Computed values

According to r2SCAN+rVV10, VO2F [Ima2] has a V/N of 11.9 Å³/atom.
According to r2SCAN+rVV10, orthorhombic NbO2Br [No. 62] has a conduction-band effective mass of 0.74 m_0.
At the r2SCANh level, orthorhombic CdSeO3 [No. 62] shows a magnetic moment of 0.00 Bohr magnetons per atom.
At the DFT-PBEsol level, wurtzite CdS [P63mc] (at 6 GPa) shows a lowest zone-center optical phonon frequency (negative if imaginary) of 21.42 cm⁻¹, a directionally averaged lattice thermal conductivity κ_L at room temperature of 4.005 W/(m K), a phonon thermal conductivity κ_ph in the plane normal to c at room temperature of 3.767 W/(m K), a c-axis lattice thermal conductivity at room temperature of 4.481 W/(m K) and an isotopically pure lattice thermal conductivity κ_pure at room temperature, averaged over x, y and z of 4.083 W/(m K). Experiment gives CdS (greenockite, P63mc) at ambient pressure a thermal conductivity of 14 W/(m K) (in the basal plane). Experiment gives CdS (wurtzite, P63mc) at ambient pressure a thermal conductivity of 0.16 W/(cm K) (298 K) and a thermal conductivity of 0.2 W/(cm K) (along c).
According to r2SCAN+rVV10, LiF [Fm-3m] has an E-modulus of 144 GPa. Experimentally, LiF (Fm-3m) has a Young's modulus of 110 GPa.
According to a study of an altermagnet's splitting in HSE06 (with r2SCAN's k-mesh correction), BaLaCuO2(BO3) [P4bm] has a HSE06-calculated average altermagnetic (AM) splitting of opposite-spin bands of 0.016 eV.
At the DFT (r2SCAN) level, hexagonal Al2Ir3La [No. 191] shows a density of 12.14 g/cm3, an energy above the lowest-energy combination of other phases of 40 meV per atom, an E_coh of 6.33 eV per atom and a density of states at the Fermi energy of 0.58 per eV per atom.
According to DFT-PBEsol, CaH2 [Fm-3m] has a formation energy from the elements of -0.58 eV per atom. As measured, CaH2 (Pnma) has a formation enthalpy of -186.2 kJ/mol (298 K).
At the PBE+D3 level, SbCl5 [C2/m] shows a V/N of 28.3 Å³/atom. In the lab, SbCl5 (P63/mmc) shows a volume of 31.50 Å³/atom (diffraction).
At the hybrid DFT (HSE06) level, trigonal Ca2SrH6 [No. 164] shows a computed VBM–CBM gap of 1.26 eV.
According to DFT (r2SCAN), tetragonal ZrO5Cl2 [No. 100] has a high-frequency dielectric constant of 3.09.
According to DFT-PBEsol, B2NP [I-42d] (+1.5% biaxial strain in the (110) plane, other dimensions held) has a harmonic mean of the directional hole effective masses of 0.599 m_0, a strain energy of 7.318 meV per atom and a mean in-plane stress (negative in compression) of 9.033 GPa.
At the DFT-PBEsol level, half-Heusler SnNiTi (pressurized to 2.5 GPa) shows a V/N of 16.6 Å³/atom. Experimentally, SnNiTi (F-43m) at ambient pressure has a volume of 17.47 Å³/atom (diffraction).
At the DD-RSH-CAM with spin-orbit coupling level, NaCl-type AgI shows a computed VBM–CBM gap of 2.17 eV. When AgI (wurtzite, P63mc) is measured, the band gap is 2.8 eV (300 K).
According to DFT-PBEsol, L10 CuNi has a Fermi-surface average of v_F of 2.837 10⁵ m/s, a Hill shear modulus of 72.54 GPa, a Hill-averaged Young's modulus of 193.8 GPa, a stiffness matrix element C11 of 319.4 GPa, a stiffness matrix element C12 of 104.3 GPa and a stiffness matrix element C13 of 168.8 GPa. Experiment gives Cu0.5Ni0.5 (alloy, Fm-3m) a Young's modulus of 200 GPa (film, homogeneous annealed foil, (111) texture, in-plane, microtensile test).
At the PBEsol with the coupling to phonons level, orthorhombic PtPdAc2 [No. 38] shows an electronic specific heat coefficient γ of 7.50 mJ/(mol K²).
At the DFT (r2SCAN) level, α-CsHF2 [No. 140] shows a density of 3.925 g/cm3, a ⟨d_NN⟩ of 1.627 Å, an a-axis length of 6.106 Å, a cell length c of 7.803 Å and a mean Cs–neighbor distance (8 nearest neighbors) of 3.082 Å. Experimentally, it has a density of 3.86 g/cm³ and a = 6.14, c = 7.84 Å (α, 313 K).
At the PET-MAD-S 1.6 (machine-learned potential) level, rhombohedral Sr2PBr [No. 166] shows a Hill shear modulus of 20.07 GPa, a Hill-averaged Young's modulus of 50.03 GPa, a stiffness matrix element C11 of 66.92 GPa, a stiffness matrix element C12 of 20.57 GPa, a stiffness matrix element C13 of 20.03 GPa and a stiffness matrix element C33 of 45.50 GPa.
At the r2SCAN+rVV10 level, orthorhombic Pt3Rb2Te4 [No. 69] shows a V/N of 30.9 Å³/atom.
At the r2SCAN+rVV10 level, Na2LiNdBi2 [P3m1] shows a density of 6.34 g/cm3.
According to PET-OMat-S (machine-learned potential), AlAs has a directionally averaged lattice thermal conductivity κ_L at room temperature of 72.50 W/(m K) and an isotopically pure lattice thermal conductivity κ_pure at room temperature, averaged over x, y and z of 72.50 W/(m K). As measured, it has a thermal conductivity of 0.8 W/(cm K) (300 K).
According to r2SCAN+D4, CNBr [Pmmn] has a lattice energy of 51.4 kJ/mol.
At the DFT-PBEsol level, antifluorite Na2S (+2% biaxial strain parallel to (001)) shows a polycrystalline longitudinal elastic wave velocity v_l of 5.209 km s⁻¹, a v_t (polycrystal) of 3.100 km s⁻¹ and a Debye temperature from elastic constants of 356.8 K.
According to DFT-PBEsol, tetragonal Ru2YAs2 [No. 139] has a density of 8.55 g/cm3 and a density of states at the Fermi energy of 0.45 per eV per atom.
According to revPBE+D3(BJ), a sheet of PbSn3O4 [Pmm2] (2 layers) has an energy of cleavage of 0.78 J/m^2.
According to r2SCAN+rVV10, tetragonal PbSr3Se4 [No. 139] has a conduction-band effective mass of 0.24 m_0.
According to DFT-PBEsol, tetragonal rutile SnO2 (-1.5% biaxial strain parallel to (001)) has a conduction-band effective mass of 0.18 m_0. When unstrained SnO2 (P42/mnm) is measured, the electron mass is 0.3 m_e (density-of-states).
According to DFT (r2SCAN), the (311) surface of zinc-blende GaP [F-43m] (remark: may be polar) has a surface formation energy of 1.14 J/m^2. Experimentally, GaP (zinc-blende, F-43m) has a surface energy of 1.9 J/m² ((110) face).
According to DFT (r2SCAN), AlB2-type ZrB2 [P6/mmm] has a ρλ perpendicular to the c-axis of 23.07 10⁻¹⁶ Ω m², a c-axis resistivity–mean free path product of 25.41 10⁻¹⁶ Ω m², a Hill-averaged Poisson ratio of 0.129, a polycrystalline longitudinal elastic wave velocity v_l of 9.623 km s⁻¹, a v_t (polycrystal) of 6.280 km s⁻¹ and a Debye temperature from elastic constants of 942.5 K. Experiment gives it a Poisson's ratio of 0.15 (hexagonal) and a Debye temperature of 910 K.
According to r2SCAN+rVV10, monoclinic LaRa2I2Br5 [No. 11] has a density of 5.67 g/cm3, an energy above the lowest-energy combination of other phases of 41 meV per atom and an E_coh of 4.07 eV per atom.
According to r2SCAN+rVV10, tetragonal Zn2GeSiAs4 [No. 82] has a density of 5.07 g/cm3, an energy above the lowest-energy combination of other phases of 0 meV per atom and an E_coh of 3.30 eV per atom.
According to r2SCAN, of the electrons alone, at long wavelengths, trigonal BaBe2P2O8 [No. 147] has a refractive index (RI) of 1.596 and a birefringence of 0.013. Experimentally, BaBe2P2O8 (minjiangite, P6/mmm) has a refractive index of 1.587 (single crystal, at 589 nm, in the basal plane).